DFT results

DFT (r2SCAN) predicts that Zr₂RuPtSb₂ (space group I-42d) (temp. 600 K) has a phonon thermal conductivity along the a axis of 5.7 W/m·K, a lattice thermal conductivity along the b axis of 5.7 W/m·K and a c-axis lattice thermal conductivity of 5.2 W/m·K.
DFT (r2SCAN) gives La₃MgAlS₇ (space group P6₃) (temp. 600 K) a phonon thermal conductivity along the a axis of 0.99 W/m·K, a lattice thermal conductivity along the b axis of 0.99 W/m·K and a c-axis lattice thermal conductivity of 1.6 W/m·K.
DFT (r2SCAN) gives K₂Cu₃P₄O₁₂F₄ (space group P2₁/c) (temp. 300 K) a lattice thermal conductivity of 0.90 W/m·K, a lattice thermal conductivity κl in the absence of isotopic disorder of 0.90 W/m·K, a lattice thermal conductivity at a grain size of 100 nm of 0.84 W/m·K, a lattice thermal diffusivity of 0.40 mm²/s and a CV of 2.27 MJ/(m³ K).
r2SCAN+rVV10 predicts that Ba₂SnBiAs (space group P2₁/m) (temp. 300 K) (remark: metallic, and in good metals electrons carry most of the heat; the lattice part leaves out scattering by electrons, so may be too high) has a lattice thermal conductivity of 0.53 W/m·K, a lattice thermal conductivity κl in the absence of isotopic disorder of 0.54 W/m·K, a lattice thermal conductivity at a grain size of 100 nm of 0.45 W/m·K, a lattice thermal diffusivity of 0.52 mm²/s, a CV of 1.03 MJ/(m³ K) and a heat-capacity-weighted anharmonic phonon linewidth as a percentage of frequency of 4.8.
DFT (r2SCAN) predicts that Mg₂Co₃CrS₈ (space group R-3m) (temp. 300 K) has a lattice thermal conductivity of 20 W/m·K, a lattice thermal conductivity κl in the absence of isotopic disorder of 20 W/m·K, a lattice thermal conductivity at a grain size of 100 nm of 9.1 W/m·K, a lattice thermal diffusivity of 9.6 mm²/s, a CV of 2.08 MJ/(m³ K) and a heat-capacity-weighted anharmonic phonon linewidth as a percentage of frequency of 0.46.
r2SCAN+rVV10 predicts that Lu(OH)2Cl (space group P21/m) (at 300 K) has a lattice thermal conductivity of 5.5 W/m·K, a lattice thermal conductivity κl in the absence of isotopic disorder of 5.6 W/m·K, a lattice thermal conductivity at a grain size of 100 nm of 3.9 W/m·K, a lattice thermal diffusivity of 2.3 mm²/s and a CV of 2.42 MJ/(m³ K).
r2SCAN+rVV10 predicts that LaBi₃S₆ (space group P2₁/m) (temp. 300 K) has a lattice thermal conductivity of 1.5 W/m·K, a lattice thermal conductivity κl in the absence of isotopic disorder of 1.5 W/m·K, a lattice thermal conductivity at a grain size of 100 nm of 1.2 W/m·K, a lattice thermal diffusivity of 0.99 mm²/s, a CV of 1.51 MJ/(m³ K) and a heat-capacity-weighted anharmonic phonon linewidth as a percentage of frequency of 3.5.
DFT (r2SCAN) predicts that uranium nitride chloride (UNCl) (space group P4/nmm) (temp. 300 K) has a phonon thermal conductivity along the a axis of 8.3 W/m·K, a lattice thermal conductivity along the b axis of 8.3 W/m·K and a c-axis lattice thermal conductivity of 0.85 W/m·K.
r2SCAN+U+rVV10 gives Mn₅O₉F (space group P1) (temp. 300 K) a phonon thermal conductivity along the a axis of 9.4 W/m·K, a lattice thermal conductivity along the b axis of 55 W/m·K and a c-axis lattice thermal conductivity of 54 W/m·K.
r2SCAN+rVV10 predicts that InTe (space group P-6m2) (at 300 K) has a phonon thermal conductivity along the a axis of 7.1 W/m·K, a lattice thermal conductivity along the b axis of 7.1 W/m·K and a c-axis lattice thermal conductivity of 1.1 W/m·K. When InTe (I4/mcm) is measured, the thermal conductivity is 0.5 W/(m K) (300 K, lattice part, approximate) and the thermal conductivity is 1.2 W/(m K) (single crystal, along c, 300 K, less the electrons' part, PPMS thermal transport option).
DFT (r2SCAN) gives Ca3Y2Si3O12 (space group Ia-3d) (at 600 K) a lattice thermal conductivity of 1.9 W/m·K, a lattice thermal conductivity κl in the absence of isotopic disorder of 1.9 W/m·K, a lattice thermal conductivity at a grain size of 100 nm of 1.8 W/m·K, a lattice thermal diffusivity of 0.62 mm²/s, a CV of 3.02 MJ/(m³ K) and a heat-capacity-weighted anharmonic phonon linewidth as a percentage of frequency of 3.9.
DFT (r2SCAN) predicts that zirconium oxide phosphate (Zr₂O(PO₄)₂) (space group Cmce) (temp. 300 K) has a lattice thermal conductivity of 5.5 W/m·K, a lattice thermal conductivity κl in the absence of isotopic disorder of 5.6 W/m·K, a lattice thermal conductivity at a grain size of 100 nm of 4.0 W/m·K, a lattice thermal diffusivity of 2.7 mm²/s, a CV of 2.07 MJ/(m³ K) and a heat-capacity-weighted anharmonic phonon linewidth as a percentage of frequency of 2.1. Measurements on Zr2O(PO4)2 (Cmce) find a thermal conductivity of 4.01 W/(m K) (β, ceramic, 298 K, about 96% dense).
DFT (r2SCAN) gives L11 PtCu (space group R-3m) (at 600 K) (remark: metallic, and in good metals electrons carry most of the heat; by r2SCAN, their part is 220 W/(m K) at 300 K; the lattice part leaves out scattering by electrons, so may be too high) a lattice thermal conductivity of 2.8 W/m·K, a lattice thermal conductivity κl in the absence of isotopic disorder of 2.8 W/m·K, a lattice thermal conductivity at a grain size of 100 nm of 2.4 W/m·K, a lattice thermal diffusivity of 0.92 mm²/s, a CV of 3.01 MJ/(m³ K) and a heat-capacity-weighted anharmonic phonon linewidth as a percentage of frequency of 6.4.
DFT (r2SCAN) predicts that monoclinic aluminum niobate (space group C2/m) (temp. 600 K) has a phonon thermal conductivity along the a axis of 4.9 W/m·K, a lattice thermal conductivity along the b axis of 6.8 W/m·K and a c-axis lattice thermal conductivity of 5.5 W/m·K.
DFT (r2SCAN) predicts that monoclinic silicon pyrophosphate (temp. 600 K) has a phonon thermal conductivity along the a axis of 5.0 W/m·K, a lattice thermal conductivity along the b axis of 3.6 W/m·K and a c-axis lattice thermal conductivity of 4.5 W/m·K.
DFT (r2SCAN) gives Ca₃GaN₃ (space group P6₃/m) (temp. 600 K) a lattice thermal conductivity of 3.7 W/m·K, a lattice thermal conductivity κl in the absence of isotopic disorder of 3.8 W/m·K, a lattice thermal conductivity at a grain size of 100 nm of 2.7 W/m·K, a lattice thermal diffusivity of 1.5 mm²/s, a CV of 2.45 MJ/(m³ K) and a heat-capacity-weighted anharmonic phonon linewidth as a percentage of frequency of 3.5.
DFT (r2SCAN) predicts that BaAlGeH (space group P3m1) (temp. 300 K) has a lattice thermal conductivity of 8.4 W/m·K, a lattice thermal conductivity κl in the absence of isotopic disorder of 9.0 W/m·K, a lattice thermal conductivity at a grain size of 100 nm of 5.4 W/m·K, a lattice thermal diffusivity of 5.8 mm²/s, a CV of 1.45 MJ/(m³ K) and a heat-capacity-weighted anharmonic phonon linewidth as a percentage of frequency of 0.70.
r2SCAN+rVV10 predicts that GeS2 (space group P42/nmc) (at 300 K) has a phonon thermal conductivity along the a axis of 37 W/m·K, a lattice thermal conductivity along the b axis of 37 W/m·K and a c-axis lattice thermal conductivity of 1.3 W/m·K.
DFT (r2SCAN) predicts that lanthanum oxyselenide (La₂O₂Se) (space group P-3m1) (temp. 300 K) has a lattice thermal conductivity of 9.9 W/m·K, a lattice thermal conductivity κl in the absence of isotopic disorder of 10 W/m·K, a lattice thermal conductivity at a grain size of 100 nm of 6.1 W/m·K, a lattice thermal diffusivity of 5.5 mm²/s, a CV of 1.79 MJ/(m³ K) and a heat-capacity-weighted anharmonic phonon linewidth as a percentage of frequency of 1.7.
r2SCAN+rVV10 gives GaPSe₄ (space group I-4) (temp. 600 K) a phonon thermal conductivity along the a axis of 1.4 W/m·K, a lattice thermal conductivity along the b axis of 1.4 W/m·K and a c-axis lattice thermal conductivity of 2.1 W/m·K.
DFT (r2SCAN) predicts that spinel tricobalt tetraselenide (temp. 600 K) has a lattice thermal conductivity of 8.0 W/m·K, a lattice thermal conductivity κl in the absence of isotopic disorder of 8.2 W/m·K, a lattice thermal conductivity at a grain size of 100 nm of 5.2 W/m·K, a lattice thermal diffusivity of 3.5 mm²/s, a CV of 2.28 MJ/(m³ K) and a heat-capacity-weighted anharmonic phonon linewidth as a percentage of frequency of 0.90.
r2SCAN+rVV10 gives Ge₂Se₃ (space group R-3m) (temp. 300 K) (remark: metallic, and in good metals electrons carry most of the heat; the lattice part leaves out scattering by electrons, so may be too high) a phonon thermal conductivity along the a axis of 3.9 W/m·K, a lattice thermal conductivity along the b axis of 3.9 W/m·K and a c-axis lattice thermal conductivity of 0.79 W/m·K.
DFT (r2SCAN) gives ZnSc₂GeO₆ (space group R3) (temp. 300 K) a phonon thermal conductivity along the a axis of 5.8 W/m·K, a lattice thermal conductivity along the b axis of 5.8 W/m·K and a c-axis lattice thermal conductivity of 5.7 W/m·K.
r2SCAN+rVV10 gives PdSiSeS₂ (space group C2/m) (temp. 600 K) a lattice thermal conductivity of 5.9 W/m·K, a lattice thermal conductivity κl in the absence of isotopic disorder of 6.0 W/m·K, a lattice thermal conductivity at a grain size of 100 nm of 4.4 W/m·K, a lattice thermal diffusivity of 3.2 mm²/s, a CV of 1.83 MJ/(m³ K) and a heat-capacity-weighted anharmonic phonon linewidth as a percentage of frequency of 1.8.